{"formula": "triclinic H3BOF4", "sg": "P-1, no. 2", "case": "at 6 GPa", "xc": "PET-OMAD-S+D3(BJ) (machine-learned potential)", "remark": "without LO-TO splitting", "highest zone-center phonon [cm⁻¹]": 3136}
{"formula": "tetragonal Hf2CB", "sg": "I4_1/amd, no. 141", "xc": "PBEsol", "remark": "without LO-TO splitting", "highest zone-center phonon [cm⁻¹]": 603}
{"formula": "orthorhombic BaRhIn2", "sg": "Cmcm, no. 63", "xc": "r2SCAN", "remark": "without LO-TO splitting", "highest zone-center phonon [cm⁻¹]": 157}
{"formula": "In2Al2AsSb3", "sg": "P-4m2", "xc": "PET-OMAD-S (machine-learned potential)", "remark": "without LO-TO splitting", "highest zone-center phonon [cm⁻¹]": 320}
{"formula": "orthorhombic Ga5NP4", "sg": "Imm2, no. 44", "xc": "GFN1-xTB (tight binding)", "remark": "without LO-TO splitting", "highest zone-center phonon [cm⁻¹]": 400}
{"formula": "Cs3Rb5Se4", "sg": "Pm", "xc": "PET-OMAD-S (machine-learned potential)", "remark": "without LO-TO splitting", "highest zone-center phonon [cm⁻¹]": 117}
{"formula": "tetragonal Pt3HgIn2", "sg": "P4/mmm, no. 123", "xc": "PBEsol", "remark": "without LO-TO splitting", "highest zone-center phonon [cm⁻¹]": 163}
{"formula": "ZrN", "sg": "P-62m", "xc": "HSE06", "remark": "without LO-TO splitting", "highest zone-center phonon [cm⁻¹]": 710}
{"formula": "gahnite (ZnAl2O4)", "xc": "PET-OMAD, harmonic, on a structure that the potential relaxed and DFT didn't", "remark": "without LO-TO splitting", "highest zone-center phonon [cm⁻¹]": 746, "experiment": "highest zone-centre phonon 758 cm⁻¹ (single crystal, Raman)"}
{"formula": "trigonal Al2B2P3As", "sg": "P3m1, no. 156", "case": "+1.5% shear strain between [0001] and [11-20]", "xc": "PET-OMat-S (machine-learned potential)", "remark": "without LO-TO splitting", "highest zone-center phonon [cm⁻¹]": 712}
{"formula": "orthorhombic ordered Mg0.5Zn0.5Se", "sg": "Pnma, no. 62", "xc": "r2SCAN+rVV10", "remark": "without LO-TO splitting", "highest zone-center phonon [cm⁻¹]": 369}
{"formula": "rhombohedral Sn3SeS5", "sg": "R3, no. 146", "case": "-1.5% uniaxial strain along [11-20]", "xc": "r2SCAN+D3(BJ)", "remark": "without LO-TO splitting", "highest zone-center phonon [cm⁻¹]": 340}
{"formula": "VWSi2C4", "sg": "P3m1", "case": "on the lattice of NbWSi2C4", "xc": "MACE-MPA-0 (machine-learned potential)", "remark": "without LO-TO splitting", "highest zone-center phonon [cm⁻¹]": 673}
{"formula": "triclinic Li3BP2O8", "sg": "P-1, no. 2", "xc": "r2SCAN", "remark": "without LO-TO splitting", "highest zone-center phonon [cm⁻¹]": 1206}
{"formula": "tetragonal Co2HfSi2", "sg": "I4/mmm, no. 139", "xc": "PBEsol", "remark": "without LO-TO splitting", "highest zone-center phonon [cm⁻¹]": 536}
{"formula": "SmMn2O5 mullite", "xc": "PBEsol+U", "remark": "without LO-TO splitting", "highest zone-center phonon [cm⁻¹]": 668}